DFT results

At the r²SCAN level, Au2PtMg6 (space group Immm) shows a shear modulus of 16.1 GPa, an E-modulus of 44.4 GPa, a Poisson's ratio of 0.38, a ρ of 6.38 g/cm^3, a bulk modulus under hydrostatic loading of 63.9 GPa and a universal anisotropy index A^U of 0.21. According to r²SCAN, CuCo2Ge (space group I4/mmm) has a shear modulus of 79.0 GPa, an E-modulus of 205 GPa, a Poisson's ratio of 0.30, a ρ of 9.28 g/cm^3, a bulk modulus under hydrostatic loading of 171 GPa and a universal anisotropy index A^U of 1.7. At the r²SCAN level, Mn6La2SrGe6 (space group I4/mmm) shows a shear modulus of 52.9 GPa, an E-modulus of 127 GPa, a Poisson's ratio of 0.20, a ρ of 6.29 g/cm^3, a bulk modulus under hydrostatic loading of 71.6 GPa and a universal anisotropy index A^U of 0.15. At the r²SCAN level, VNbTa (space group Fmm2) shows a shear modulus of 55 GPa and an E-modulus of 148 GPa. At the r2SCAN+rVV10 level, AgY5Te4 (space group I4/m) shows a shear modulus of 33.7 GPa, an E-modulus of 85.9 GPa, a Poisson's ratio of 0.28, a ρ of 6.19 g/cm^3, a bulk modulus under hydrostatic loading of 63.8 GPa and a universal anisotropy index A^U of 1.8. At the r2SCAN+U level, NiLaO3 (space group P4/mbm) shows a shear modulus of 95.8 GPa, an E-modulus of 244 GPa, a Poisson's ratio of 0.27, a ρ of 7.20 g/cm^3, a bulk modulus under hydrostatic loading of 179 GPa and a universal anisotropy index A^U of 0.02. Measurements on NiLaO3 (R-3c) find a bulk modulus of 188 GPa (powder, room-temperature measurement). Measurements on NiLaO3 (perovskite, R-3c) find a density of 7.212 g/cm³ (from unit-cell volume). According to r2SCAN+rVV10, Y5As4Te (space group Immm) has a shear modulus of 55.1 GPa, an E-modulus of 135 GPa, a Poisson's ratio of 0.22, a ρ of 5.72 g/cm^3, a bulk modulus under hydrostatic loading of 80.6 GPa and a universal anisotropy index A^U of 0.67. According to r²SCAN, NiCu4S4 (space group I-42m) has a shear modulus of 30.8 GPa, an E-modulus of 82.5 GPa, a Poisson's ratio of 0.34, a ρ of 5.02 g/cm^3, a bulk modulus under hydrostatic loading of 86.2 GPa and a universal anisotropy index A^U of 0.32. At the r²SCAN level, IrRuMnGe (space group F-43m) shows a shear modulus of 106 GPa, an E-modulus of 277 GPa, a Poisson's ratio of 0.31, a ρ of 12.8 g/cm^3, a bulk modulus under hydrostatic loading of 239 GPa and a universal anisotropy index A^U of 0.05. According to r²SCAN, InMg2BiO6 (space group R3) has a shear modulus of 78.6 GPa, an E-modulus of 200 GPa, a Poisson's ratio of 0.27, a ρ of 6.61 g/cm^3, a bulk modulus under hydrostatic loading of 146 GPa and a universal anisotropy index A^U of 0.03. According to r²SCAN, CsMgCl3·6H2O (space group C2/c) has a shear modulus of 8.6 GPa, an E-modulus of 22.3 GPa, a Poisson's ratio of 0.30, a ρ of 2.00 g/cm^3, a bulk modulus under hydrostatic loading of 18.2 GPa and a universal anisotropy index A^U of 0.20. According to r²SCAN, Ga2CoZr6 (space group P-62m) has a shear modulus of 56.2 GPa, an E-modulus of 145 GPa, a Poisson's ratio of 0.29, a ρ of 6.94 g/cm^3, a bulk modulus under hydrostatic loading of 114 GPa and a universal anisotropy index A^U of 0.00. According to r²SCAN, Sc2Co2Zn (space group Immm) has a shear modulus of 42.4 GPa, an E-modulus of 113 GPa, a Poisson's ratio of 0.33, a ρ of 5.82 g/cm^3, a bulk modulus under hydrostatic loading of 110 GPa and a universal anisotropy index A^U of 0.46. According to r²SCAN, Al5MnY (space group P4/mmm) has a shear modulus of 63.8 GPa, an E-modulus of 151 GPa, a Poisson's ratio of 0.19, a ρ of 3.64 g/cm^3, a bulk modulus under hydrostatic loading of 79.7 GPa and a universal anisotropy index A^U of 0.14. According to r²SCAN, Cu4YGd (space group Imm2) has a shear modulus of 19 GPa and an E-modulus of 54 GPa. According to r²SCAN, Ta5HfN3 (space group Cm) has a shear modulus of 147 GPa and an E-modulus of 377 GPa. At the r2SCAN+rVV10 level, C10H18O4Pb (space group P-1) shows a shear modulus of 6.7 GPa, an E-modulus of 17.2 GPa, a Poisson's ratio of 0.29, a ρ of 2.35 g/cm^3, a bulk modulus under hydrostatic loading of 13.5 GPa and a universal anisotropy index A^U of 1.7. At the r²SCAN level, Ba2Au3 (space group R-3m) shows a shear modulus of 15.2 GPa, an E-modulus of 40.3 GPa, a Poisson's ratio of 0.33, a ρ of 8.96 g/cm^3, a bulk modulus under hydrostatic loading of 36.2 GPa and a universal anisotropy index A^U of 0.88. According to r²SCAN, Zn3Sc4Ge (space group R-3m) has a shear modulus of 46.7 GPa, an E-modulus of 118 GPa, a Poisson's ratio of 0.27, a ρ of 5.06 g/cm^3, a bulk modulus under hydrostatic loading of 84.4 GPa and a universal anisotropy index A^U of 1.6. At the r²SCAN level, SrRh2B2N (space group I4/mmm) shows a shear modulus of 73.9 GPa, an E-modulus of 196 GPa, a Poisson's ratio of 0.32, a ρ of 7.26 g/cm^3, a bulk modulus under hydrostatic loading of 186 GPa and a universal anisotropy index A^U of 1.7. At the r²SCAN level, CeCs2O3 (space group Cmc2_1) shows a shear modulus of 13.9 GPa, an E-modulus of 37.0 GPa, a Poisson's ratio of 0.33, a ρ of 5.22 g/cm^3, a bulk modulus under hydrostatic loading of 36.8 GPa and a universal anisotropy index A^U of 1.7. At the r²SCAN level, Zn4Ag2Sr (space group I4/mmm) shows a shear modulus of 28.7 GPa, an E-modulus of 75.8 GPa, a Poisson's ratio of 0.32, a ρ of 7.34 g/cm^3, a bulk modulus under hydrostatic loading of 70.9 GPa and a universal anisotropy index A^U of 1.1. At the r²SCAN level, Hf2Gd2O7 (space group C2/m) shows a shear modulus of 30.6 GPa, an E-modulus of 84.1 GPa, a Poisson's ratio of 0.37, a ρ of 7.12 g/cm^3, a bulk modulus under hydrostatic loading of 98.4 GPa and a universal anisotropy index A^U of 4.2. According to r²SCAN, Cu2AgGeF8 (space group P-1) has a shear modulus of 15.8 GPa, an E-modulus of 42.1 GPa, a Poisson's ratio of 0.33, a ρ of 4.93 g/cm^3, a bulk modulus under hydrostatic loading of 37.8 GPa and a universal anisotropy index A^U of 2.9. At the r²SCAN level, Pd2RhRu4Li (space group P-3m1) shows a shear modulus of 95 GPa and an E-modulus of 245 GPa. At the r²SCAN level, FeB (space group Cmcm) shows a shear modulus of 180 GPa and an E-modulus of 437 GPa. Experimentally, FeB (Pnma) has a Young's modulus of 343 GPa (298 K). According to r²SCAN, Nb2Mg2O7 (space group C2/m) has a shear modulus of 27.8 GPa, an E-modulus of 76.9 GPa, a Poisson's ratio of 0.38, a ρ of 3.88 g/cm^3, a bulk modulus under hydrostatic loading of 104 GPa and a universal anisotropy index A^U of 1.6. At the r²SCAN level, AlGa3Co8Ta4 (space group P4/mmm) shows a shear modulus of 110 GPa and an E-modulus of 283 GPa. At the r²SCAN level, Ca2IrGa6 (space group C2/m) shows a shear modulus of 43.0 GPa, an E-modulus of 110 GPa, a Poisson's ratio of 0.28, a ρ of 6.85 g/cm^3, a bulk modulus under hydrostatic loading of 82.0 GPa and a universal anisotropy index A^U of 0.86. At the r²SCAN level, Mn6N (space group C2/m) shows a shear modulus of 69 GPa and an E-modulus of 162 GPa. According to r2SCAN+rVV10, Sr8AsP5 (space group I-4) has a shear modulus of 23.7 GPa, an E-modulus of 60.3 GPa, a Poisson's ratio of 0.27, a ρ of 3.91 g/cm^3, a bulk modulus under hydrostatic loading of 44.2 GPa and a universal anisotropy index A^U of 0.51. According to r2SCAN+U, Li2VCl4 (space group Cmmm) has a shear modulus of 17.3 GPa, an E-modulus of 42.8 GPa, a Poisson's ratio of 0.24, a ρ of 2.52 g/cm^3, a bulk modulus under hydrostatic loading of 26.8 GPa and a universal anisotropy index A^U of 0.23.